DFT results

ZnNi₃Co (P2₁/m) by DFT-r2SCAN → magnetic moment at the Co site 1.97 Bohr magnetons, magnetic moment at the Zn site -0.03 Bohr magnetons
Sc₇Si₂Te₂(010) slab (Imm2), ScTe₂-terminated, with Sc beneath by DFT-r2SCAN → work function 4.05 eV
Co₃MoCr₂Ta₆ (Immm) by DFT-PBEsol → lowest ω_opt(Γ) (< 0 if imaginary) 95.45 cm^-1
PbSn₂Si₅ (Cm) by DFT-r2SCAN → lowest ω_opt(Γ) (< 0 if imaginary) 49.21 cm^-1
TiNb2Se2S4 (R3m) by DFT-HSE06 → magnitude of the largest Nb magnetic moment within atomic spheres 0.50 Bohr magnetons
Pd3Se4 (R-3m) by r2SCAN+rVV10 → bulk elastic modulus 67 GPa
ordered In₀.₅Al₀.₅Sb (R3m), native Sb interstitial (Sbᵢ) by r2SCAN+rVV10 with HSE06 band edges → ε(+1/0) − E_v 0.33 eV, E_c − ε(+1/0) 0.83 eV, ε(0/-1) − E_v 0.56 eV, E_c − ε(0/-1) 0.60 eV
Zn(IO3)2 (P21) by DFT-HSE06 → theoretical direct band gap 4.79 eV, theoretical energy gap including spin-orbit interaction 4.70 eV, theoretical E_g^dir (with SOC) 4.72 eV [experimental value: optical gap = 3.9 eV (at room temperature, by optical absorption)]
TaGe (P6̄m2) by DFT (LDA) → product of resistivity and electron mean free path in the ab plane 10.93 10⁻¹⁶ Ω m², ρλ figure of merit for c-axis transport 11.91 10⁻¹⁶ Ω m²
NiMg₂La (Cmcm) by DFT-r2SCAN → 400–700 nm absorption cross section per volume of a sphere in water in the small-particle limit 17 μm²/μm³, 700–1350 nm absorption cross section per volume of a sphere in water in the small-particle limit 5.2 μm²/μm³
AuAg₂Y₂ (I4/mmm) by DFT-r2SCAN → 400–700 nm absorption cross section per volume of a sphere in water in the small-particle limit 21 μm²/μm³, 700–1350 nm absorption cross section per volume of a sphere in water in the small-particle limit 8.3 μm²/μm³
Zn₃La₃Ge (Imm2) by DFT-r2SCAN → electronic density of states at the Fermi level N(E_F) 0.78 per eV per atom